Calculated properties

Compound	Symmetry	Case	expt.	Method	Remark	Result
NiCaP₂	I4̄m2, no. 119	-	-	DFT-r2SCAN	-	ωp 5.03 eV; rms Fermi velocity ⟨v_F²⟩^(1/2) 5.62 ×10⁵ m/s; figure of merit ρ0λ 11.2 ×10⁻¹⁶ Ω m²; smallest principal plasma frequency 4.52 eV; plasma frequency along the direction where it is highest 5.93 eV; ρλ product along the best axis 8.50 ×10⁻¹⁶ Ω m²
AgTi₅Sb₃	P6₃/mcm, no. 193	-	-	DFT-r2SCAN	-	bulk modulus K 111 GPa
haidingerite (CaHAsO₄·H₂O)	-	point defect Caᵢ	-	r²SCAN+rVV10 with HSE06 band edges	further charges may be stable	(2+/0) charge transition level above the VBM 3.52 eV; (2+/0) charge transition level below the CBM 2.75 eV
TmPt2	Fd-3m	-	-	DFT-r2SCAN	-	reflection dip wavelength λ_dip 660 nm; reflectance R(λ_dip) 46 %
NiNb₄Si	I422, no. 97	-	-	DFT-r2SCAN	-	ωp 2.53 eV; rms Fermi velocity ⟨v_F²⟩^(1/2) 2.11 ×10⁵ m/s; figure of merit ρ0λ 17.6 ×10⁻¹⁶ Ω m²; smallest principal plasma frequency 2.46 eV; plasma frequency along the direction where it is highest 2.66 eV; ρλ product along the best axis 16.1 ×10⁻¹⁶ Ω m²
Ni₉Fe₂As	P4/mmm, no. 123	at 2.5 GPa	-	DFT (LDA)	-	electronic density of states near the Fermi level (within about 0.4 eV) 0.910 states/eV per atom; spin polarization P close to the Fermi level -43.80 %; maximum local spin moment 2.819 Bohr magnetons
Y₃La₄S₈	C2/m, no. 12	-	-	r²SCAN+rVV10	-	avg. Bader vol. (La) 21.4 Å³; avg. Bader vol. (Y) 16.0 Å³; avg. Bader vol. (S) 29.6 Å³
In₂Pd₄YCa	P6̄m2, no. 187	-	-	DFT-r2SCAN	-	bulk modulus K 87 GPa
AlFeAg₂O₄	P3̄m1, no. 164	300 K	-	r²SCAN+U	-	wavenumber below which modes carry 50% of the heat in a polycrystal with 100 nm grains 126 cm-1; wavenumber below which modes carry 90% of the heat in a polycrystal with 100 nm grains 332 cm-1
ZnCo₂Ti₅Zr₂	P4/mbm, no. 127	-	-	DFT-r2SCAN	-	formation energy -0.18 eV per atom
CuGePS	R3m, no. 160	vanadium substitutional on Cu	-	r²SCAN with HSE06 band edges	further charges may be stable	(2+/+) charge transition level above the VBM 0.25 eV; (2+/+) charge transition level below the CBM 0.39 eV
BaCu2Sn2	C2/m	-	-	DFT-r2SCAN	-	Ba 5d PDOS at EF (states/eV/Ba atom) 0.50; Cu 3d PDOS at EF (states/eV/Cu atom) 0.10; Sn 5s PDOS at EF (states/eV/Sn atom) 0.046; Sn 5p PDOS at EF (states/eV/Sn atom) 0.53
Y5Bi4S	I4/m	-	-	r²SCAN+rVV10	-	Re εr at 633 nm wavelength 11; imaginary part of the dielectric function at 633 nm 11
AuPdTi₆	Pm3̄, no. 200	point defect Cu_Pd, 1-in-4 replacement	-	DFT-r2SCAN	-	a 5.056 Å; mean distance between the dopant and its 12 nearest neighbours 2.813 Å; ΔV_atom/V_atom -0.424 %
K2Hg(SO4)2	R-3m	-	-	DFT-r2SCAN	-	calculated Eg^dir 2.11 eV; calculated electronic band gap Eg with SOC included 2.07 eV
Bi₄Zn₂Ba₃	C2/m, no. 12	-	-	r²SCAN+rVV10	-	average imaginary part of the interband relative permittivity (800–2500 nm) 16
As	Cmce	-	As (R-3m): quadrupole coupling = 45.444 MHz (for As, for ⁷⁵As, at 298 K, by nuclear quadrupole resonance, on a polycrystal), NQR frequency = 22.72 MHz (for As, for ⁷⁵As, at room temperature, by pulsed nuclear quadrupole resonance, on a powder)	r²SCAN+rVV10	-	Vzz at the As nucleus -12.9 ×10²¹ V/m²; ηQ(As) 0.03; unsigned quadrupole coupling constant (QCC) of As 96.8 MHz; maximum arsenic nuclear quadrupole resonance (NQR) frequency 48.4 MHz
PdPtCuSb	F-43m	-	-	DFT-r2SCAN	-	avg. Bader vol. (Pd) 16.1 Å³; avg. Bader vol. (Pt) 19.2 Å³; avg. Bader vol. (Cu) 11.5 Å³; avg. Bader vol. (Sb) 16.6 Å³
Ga₃NiY	Pnma, no. 62	-	-	DFT-r2SCAN	-	reflection dip wavelength λ_dip 550 nm; reflectance R(λ_dip) 50 %
ordered Bi₂Te₂.₅S₀.₅	Cm, no. 8	holes	-	r²SCAN + spin-orbit coupling	The undoped crystal's own electrons and holes change the coefficient by 10 μV/K or more up to 10¹⁹ per cm³ at 300 K, up to 10²⁰ at 600 K and up to 10²⁰ at 900 K, and the second set's often at heavier doping and lower temperature too. Those values, of which some even have their sign reversed, hang on the gap, and on giving electrons and holes the same relaxation time. r2SCAN usually makes a gap too narrow. HSE06 gives these bands a gap of 0.04 eV	(S²σ/τ)_max at T = 300 K 13 ×10¹⁰ W/(m K² s); (S²σ/τ)_max at T = 600 K 24 ×10¹⁰ W/(m K² s); (S²σ/τ)_max at T = 900 K 33 ×10¹⁰ W/(m K² s)
ScRb₃Si₂O₇	P6₃/mmc, no. 194	-	-	r²SCAN shifted to the HSE06 gap	-	direct-transition absorption onset at α = 1 × 10⁴ cm⁻¹ 6.22 eV; calculated E_onset − Eg 0.74 eV; direct-transition absorption onset at α = 10 × 10⁴ cm⁻¹ 6.46 eV; direct-transition absorption coefficient α(589 nm) 0.00 per μm; photovoltaic efficiency limit of a 0.5 μm film from direct optical transitions 0.0 %
(111)-oriented Au₃PSe₄ surface	Pmn2₁, no. 31	-	-	DFT-r2SCAN	perhaps lowered by a distortion	E_surf 0.09 J/m²
bismuth oxysulfide	Pnnm, no. 58	electron transport	-	r²SCAN + spin-orbit coupling	The undoped crystal's own electrons and holes change the coefficient by 10 μV/K or more up to 10¹⁸ per cm³ at 900 K, and the second set's often at heavier doping and lower temperature too. Those values hang on the gap, and on giving electrons and holes the same relaxation time. r2SCAN usually makes a gap too narrow. HSE06 gives these bands a gap of 1.25 eV	maximum S²σ/τ at 300 K for abs(S) ≥ 100 μV/K 2.1 ×10¹⁰ W/(m K² s); maximum S²σ/τ at 600 K for abs(S) ≥ 100 μV/K 5.9 ×10¹⁰ W/(m K² s); maximum S²σ/τ at 900 K for abs(S) ≥ 100 μV/K 19 ×10¹⁰ W/(m K² s)
Ag₆W₃O₂₀Te₄	C2/c, no. 15	point defect Mn_Te, 8f site at (0.08, 0.36, 0.04)	-	r²SCAN with HSE06 band edges	-	(3+/2+) charge transition level below the CBM 3.65 eV; (2+/+) charge transition level above the VBM 0.69 eV; (2+/+) charge transition level below the CBM 3.19 eV; (+/0) charge transition level above the VBM 0.74 eV; (+/0) charge transition level below the CBM 3.14 eV; (0/−) charge transition level above the VBM 1.74 eV
Rb₃SbTe₃	R3m, no. 160	-	-	MACE-MPA-0 (machine-learned potential)	-	second-order elastic constant C44 5.27 GPa; Poisson's ratio (Hill) 0.276; longitudinal wave velocity of the polycrystalline aggregate 2.096 km/s; polycrystalline shear wave velocity 1.166 km/s; Debye temperature from elastic constants 108.5 K
PtIr₃	R3̄m, no. 166	-	-	DFT-r2SCAN	metallic, and in good metals electrons carry most of the heat	bulk/shear modulus ratio 1.97; longitudinal wave speed cL 5.13 km/s; sound velocity vT (shear mode) 2.82 km/s; average sound velocity 3.15 km/s; Debye temperature 384 K; minimum lattice thermal conductivity κ_min 1.0 W m-1 K-1
ZnNiLa₂C	P4/mmm, no. 123	-	-	PET-OMat-S (machine-learned potential)	-	average volume per atom 21.2 Å³/atom
In₃Zr	I4/mmm, no. 139	-	-	DFT (LDA)	-	lowest zone-center optical phonon frequency (negative if imaginary) 78.22 cm-1
Sm2Mn3Sb4S12	C2/m	on the r2SCAN structure	optical gap = 1.5 eV	HISS	4f levels left out	calculated Eg^dir 2.32 eV
AlGaSrSe₄	P4/nbm, no. 125	600 K	-	r²SCAN+rVV10	-	lattice thermal conductivity along the a axis within a single 100 nm grain 0.87 W m-1 K-1; b-axis κph within one 100 nm crystallite 0.87 W m-1 K-1; grain-interior phonon thermal conductivity parallel to c at 100 nm grain size 1.8 W m-1 K-1
Ti₃N₂Se	P6₃/mmc, no. 194	-	-	DFT-r2SCAN	-	average volume per atom 11.8 Å³/atom
VO2	I4/m	-	VO2 (P21/c): density = 4.65 g/cm³; VO2 (monoclinic M1, P21/c): bulk modulus = 194 GPa (single crystal, 300 K, single-crystal XRD equation of state)	r²SCAN+U	-	shear modulus 51.0 GPa; modulus of elasticity in tension 137 GPa; Poisson coefficient 0.35; calculated density 3.82 g/cm³; bulk modulus 146 GPa; universal elastic anisotropy (AU) 3.7